Simulation summary

Sr2PdHfO6 (P21/c)
functional: r2SCAN
isochoric heat capacity (50 K): 37 J/(mol K)
isochoric heat capacity (100 K): 97 J/(mol K)
isochoric heat capacity (200 K): 167 J/(mol K)
isochoric heat capacity (298 K): 200 J/(mol K)
isochoric heat capacity (600 K): 234 J/(mol K)
isochoric heat capacity (1000 K): 244 J/(mol K)

PtCo₂Zr₂ (P4/mbm, No. 127)
functional: r2SCAN
energy above hull: 105 meV/atom
cohesive energy: 5.83 eV/atom
states at Fermi level: 0.64 per eV per atom
unenhanced Sommerfeld coefficient: 7.60 mJ/(mol K²)
density: 10.38 g/cm³
formation energy with spin-orbit coupling: -0.523 eV/atom

NiFe₃Mo₆N₂ (P2₁, No. 4)
functional: r2SCAN
energy above hull: 39 meV/atom
cohesive energy: 5.34 eV/atom
states at Fermi level: 0.56 per eV per atom
unenhanced Sommerfeld coefficient: 16.0 mJ/(mol K²)
density: 9.23 g/cm³

Cu₃NiAm₄ (Pm, No. 6)
functional: r2SCAN
energy above hull: 19 meV/atom
cohesive energy: 3.29 eV/atom
states at Fermi level: 0.78 per eV per atom
unenhanced Sommerfeld coefficient: 14.80 mJ/(mol K²)
density: 11.3 g/cm³
formation energy with spin-orbit coupling: -0.128 eV/atom

GaSr₂AsN (P2₁/m, No. 11)
functional: r2SCAN
energy above hull: 115 meV/atom
cohesive energy: 3.73 eV/atom
states at Fermi level: 0.25 per eV per atom
unenhanced Sommerfeld coefficient: 2.95 mJ/(mol K²)
density: 4.78 g/cm³

NbRh (Pmma)
functional: r2SCAN
energy above hull: 25 meV/atom
cohesive energy: 6.36 eV/atom
states at Fermi level: 0.93 per eV per atom
unenhanced Sommerfeld coefficient: 4.40 mJ/(mol K²)
density: 10.34 g/cm³

RbVOI4 (C2/m)
functional: PBEsol+DMFT
electronic heat capacity coefficient γ: 19.446 mJ/(mol K²)

Zr₆Si (Fmmm, No. 69)
functional: PET-MAD, harmonic, at constant volume, on a structure that the potential relaxed and DFT didn't
harmonic heat capacity at 298 K by a learned potential: 164.5 J/(mol K)

Pt₇Pd₄Sb (C2/m, No. 12)
functional: r2SCAN
energy above hull: 47 meV/atom
cohesive energy: 5.00 eV/atom
states at Fermi level: 1.16 per eV per atom
unenhanced Sommerfeld coefficient: 32.9 mJ/(mol K²)
density: 17.06 g/cm³
formation energy with spin-orbit coupling: -0.099 eV/atom

SrYPt2 (P4/mmm)
functional: r2SCAN
energy above hull: 41 meV/atom
cohesive energy: 5.40 eV/atom
states at Fermi level: 0.45 per eV per atom
unenhanced Sommerfeld coefficient: 4.28 mJ/(mol K²)
density: 10.27 g/cm³
formation energy with spin-orbit coupling: -1.031 eV/atom

IrFe₇ (Im3̄m, No. 229)
functional: r2SCAN
vibrational entropy (50 K): 10.4 J/(mol K)
vibrational entropy (100 K): 53.6 J/(mol K)
vibrational entropy (200 K): 147.2 J/(mol K)
vibrational entropy (298 K): 216.8 J/(mol K)
vibrational entropy (600 K): 349.6 J/(mol K)
vibrational entropy (1000 K): 450.4 J/(mol K)

NbZrCN (Pmma, No. 51), -0.5% (001) biaxial strain
functional: PBEsol+DMFT
electronic heat capacity coefficient γ: 1.864 mJ/(mol K²)

Sn₄Cu₂Ni (C2/m, No. 12), +1% [001] uniaxial strain
functional: PBEsol+DMFT
electronic heat capacity coefficient γ: 6.300 mJ/(mol K²)

Al₃Rh₂V (P4/mmm, No. 123)
functional: r2SCAN
cohesive energy: 5.23 eV/atom
states at Fermi level: 0.50 per eV per atom
unenhanced Sommerfeld coefficient: 7.08 mJ/(mol K²)
density: 6.82 g/cm³

VPd5 (Cmmm)
functional: r2SCAN
energy above hull: 0.0 meV/atom
cohesive energy: 4.42 eV/atom
states at Fermi level: 1.03 per eV per atom
unenhanced Sommerfeld coefficient: 14.58 mJ/(mol K²)
density: 11 g/cm³

Bi₃Se₄ (R3̄m, No. 166)
functional: r²SCAN+rVV10, harmonic
top of the phonon spectrum by r2SCAN: 159 cm⁻¹
vibrational entropy at 298 K by r2SCAN: 338.1 J/(mol K)
frequency of the most imaginary phonon by r2SCAN with dispersion forces (negative, or 0 if there is none): 0 cm⁻¹
measured: standard entropy = 349.5 J/(mol K) (powder, 298 K, EMF of concentration cells)

CoNi7B4 (Amm2)
functional: PBEsol+DMFT
electronic heat capacity coefficient γ: 27.58 mJ/(mol K²)

InTi₄Zr (Cmmm, No. 65)
functional: r2SCAN
energy above hull: 35 meV/atom
cohesive energy: 4.59 eV/atom
states at Fermi level: 0.92 per eV per atom
unenhanced Sommerfeld coefficient: 13.08 mJ/(mol K²)
density: 5.80 g/cm³

titanium monotelluride (TiTe) (Pnma, No. 62)
functional: r2SCAN
energy above hull: 42 meV/atom
cohesive energy: 4.26 eV/atom
states at Fermi level: 0.54 per eV per atom
unenhanced Sommerfeld coefficient: 2.56 mJ/(mol K²)
density: 6.48 g/cm³
formation energy with spin-orbit coupling: -0.769 eV/atom

Ni₂Ti₆N (C2/m, No. 12)
functional: PBEsol+DMFT
electronic heat capacity coefficient γ: 24.768 mJ/(mol K²)

RhLiTe₂ (P3̄m1, No. 164)
functional: PBEsol+DMFT
electronic heat capacity coefficient γ: 2.572 mJ/(mol K²)

Co₅Te₆ (R3̄, No. 148)
functional: PBEsol+DMFT
electronic heat capacity coefficient γ: 25.77 mJ/(mol K²)

Ga₆RuBa (P4/mmm, No. 123)
functional: PBEsol+DMFT
electronic heat capacity coefficient γ: 8.888 mJ/(mol K²)

Sn₂PtRhMg₄ (P6̄m2, No. 187)
functional: r2SCAN
energy above hull: 0.0 meV/atom
cohesive energy: 3.61 eV/atom
states at Fermi level: 0.16 per eV per atom
unenhanced Sommerfeld coefficient: 3.12 mJ/(mol K²)
density: 6.79 g/cm³
formation energy with spin-orbit coupling: -0.545 eV/atom

Mg6IrAg3 (P21/m)
functional: r2SCAN
energy above hull: 46 meV/atom
cohesive energy: 2.82 eV/atom
states at Fermi level: 0.29 per eV per atom
unenhanced Sommerfeld coefficient: 6.9 mJ/(mol K²)
density: 6.18 g/cm³
formation energy with spin-orbit coupling: -0.215 eV/atom

FeTi2Ga2 (P4/mbm)
functional: PBEsol+DMFT
electronic heat capacity coefficient γ: 19.495 mJ/(mol K²)

SnTiTe (P4/nmm, No. 129), lattice fixed to that of ZrSnTe
functional: PBEsol+DMFT
electronic heat capacity coefficient γ: 3.621 mJ/(mol K²)

orthorhombic VCaO₃ (Pnma, No. 62)
functional: PBEsol+DMFT
electronic heat capacity coefficient γ: 9.035 mJ/(mol K²)
measured: Sommerfeld coefficient = 9.25 mJ/(mol K²) (below 20 K, by heat-pulse calorimetry, on a polycrystal)

PtNiSr₆ (P3̄1c, No. 163)
functional: r2SCAN
energy above hull: 56 meV/atom
cohesive energy: 2.89 eV/atom
states at Fermi level: 0.63 per eV per atom
unenhanced Sommerfeld coefficient: 11.84 mJ/(mol K²)
density: 3.86 g/cm³
formation energy with spin-orbit coupling: -0.238 eV/atom

Al₃Rh₄Mg (I4₁/amd, No. 141)
functional: PBEsol+DMFT
electronic heat capacity coefficient γ: 3.304 mJ/(mol K²)

CuAlSnS4 (Imma)
functional: r2SCAN
isochoric heat capacity (50 K): 31.5 J/(mol K)
isochoric heat capacity (100 K): 81.9 J/(mol K)
isochoric heat capacity (200 K): 137.2 J/(mol K)
isochoric heat capacity (298 K): 155.4 J/(mol K)
isochoric heat capacity (600 K): 169.4 J/(mol K)
isochoric heat capacity (1000 K): 172.9 J/(mol K)

SnPt₃La₂ (P6₃/mmc, No. 194)
functional: r2SCAN
energy above hull: 77 meV/atom
cohesive energy: 5.78 eV/atom
states at Fermi level: 0.78 per eV per atom
unenhanced Sommerfeld coefficient: 11.04 mJ/(mol K²)
density: 11.17 g/cm³
formation energy with spin-orbit coupling: -1.063 eV/atom